Compound	Space group	System	Functional	Remark	Formation energy [eV/atom]	observed
Bi$_2$Fe$_{3.5}$Al$_{0.5}$O$_9$	#55	statistically disordered mixed crystal	r2SCAN+U	-	-1.73	-
Zr$_3$Mn$_2$In	#123	-	r²SCAN	-	-0.15	-
Sr3NiSb2O9	P-3m1	-	PBEsol	-	-2.08	-
CrMnCoGe	#216	-	r²SCAN	-	-0.19	-
NaAgIrF6	P-31c	-	r²SCAN	-	-1.91	-
antiperovskite Sc$_3$SnC	-	-	r2SCAN+rVV10	-	-0.93	-
YMg$_9$Ag$_3$	#12	-	r²SCAN	-	-0.14	-
sulvanite-type Cu$_3$NbSe$_4$	-	-	B3LYP	-	-0.71	-
LiNbO3-type ZnGeO$_3$	-	-	HSE06	doubtful: it includes the strain energy of another functional's geometry	-1.61	-
Ba$_2$Ag$_5$Ga$_3$	#115	-	r²SCAN	-	-0.29	-
SrHf0.5Zr0.5O3	I4/mcm	random alloy	r²SCAN	The cell didn't keep the structure that is given, since the atoms of one kind of site moved 0.35 Å together, so its values are those of a distorted form	-3.62	-
Ba$_4$Sr$_2$Se$_3$Te$_3$	#2	-	r2SCAN+rVV10	-	-2.22	-
Au$_2$GaAsSe$_4$	#82	-	LAK	-	-0.13	-
NaAsBr$_4$	#15	-	r2SCAN+rVV10	-	-0.88	-
Hf$_2$IrPd	#225	-	r²SCAN	-	-0.83	-
CrB-type CuZr	-	-	PET-MAD-S 1.6 (machine-learned potential)	-	-0.14	-
Rb$_2$NaLaBr$_6$	#14	-	r2SCAN+rVV10	-	-2.08	-
Ba7MnAl16O32	P1	-	r²SCAN	-	-3.25	-
Y$_4$CO$_3$	#13	-	r²SCAN	-	-2.56	-
Ca$_2$Ge$_2$O$_6$(O$_2$)	#2	-	r²SCAN	-	-2.04	-
K$_2$CdHfTe$_4$	#10	-	r2SCAN+rVV10	-	-0.98	-
ordered InP$_{0.875}$As$_{0.125}$	#216	-	PBEsol	-	-0.20	-
L21 Co$_2$FeGa	-	-	r2SCAN+D4	-	-0.27	formation enthalpy = -103 kJ/mol (at 298 K, by direct synthesis calorimetry)
CaAg2S4	I41/a	-	r²SCAN	-	-0.62	-
SrLa$_3$Co	#65	-	r²SCAN	-	0.06	-
Ba$_5$Ga$_6$	#187	-	TPSS	doubtful: it includes the strain energy of another functional's geometry	-0.44	-
Zr5Ag0.714Al0.286Sb3	P63/mcm	random alloy	r²SCAN	-	-0.74	-
VFe$_3$Si$_2$	#12	spin polarization neglected	r²SCAN	-	-0.28	-
ordered Ga$_{0.25}$Al$_{0.75}$Sb	#31	-	HSE06+D3	-	-0.17	-
Cu$_5$Pt$_5$InPb	#47	m/n superlattice, m = 1, n = 1	SOGGA	doubtful: it includes the strain energy of another functional's geometry	-0.15	-
CrFeIr$_2$	#25	m/n superlattice, m = 1, n = 1	PBEsol	-	-0.19	-
Fe$_2$Ga$_2$S$_5$	#194	two-dimensional (2D) nanosheet, 1 monolayer	LDA	not the ground state; doubtful: it includes the strain energy of another functional's geometry	-0.55	-